Simulation summary

PET-MAD-S 1.6 (machine-learned potential) gives TaNbBi2 in Pmm2 (-1% biaxial strain in the (010) plane) a cell volume per atom of 22.7 Å³/atom. PBEsol+D3(BJ) gives trigonal HgZn7S6Se2 in P3m1, no. 156 a cell volume per atom of 20.0 Å³/atom. N12 predicts that NiAs-type TiSe in P6_3/mmc, no. 194 has a cell volume per atom of 16.1 Å³/atom. When TiSe (P63/mmc) is measured, the volume is 17.06 Å³/atom (diffraction). r²SCAN+rVV10 predicts that monoclinic Cs3AsCl6 in P2_1/c, no. 14 has a cell volume per atom of 35.1 Å³/atom. r²SCAN predicts that trigonal RbLiGeF6 in P312, no. 149 has a cell volume per atom of 15.3 Å³/atom. r²SCAN gives hexagonal Sc5Ge3C in P6_3/mcm, no. 193 a cell volume per atom of 18.1 Å³/atom. r²SCAN+rVV10 predicts that RbKPtH2 in R3m has a cell volume per atom of 26.1 Å³/atom. PBEsol gives YSc2GaN4 in Cmmm a cell volume per atom of 11.5 Å³/atom. PBEsol gives tetragonal perovskite SnTiO3 in P4mm a cell volume per atom of 12.9 Å³/atom. PBEsol gives anglesite (PbSO4) in Pnma, no. 62 a cell volume per atom of 13.2 Å³/atom. rev-vdW-DF2 predicts that trigonal Sc2Te in P-3m1, no. 164 has a cell volume per atom of 25.7 Å³/atom. r²SCAN predicts that cubic Sc3AuN in Pm-3m, no. 221 has a cell volume per atom of 16.9 Å³/atom.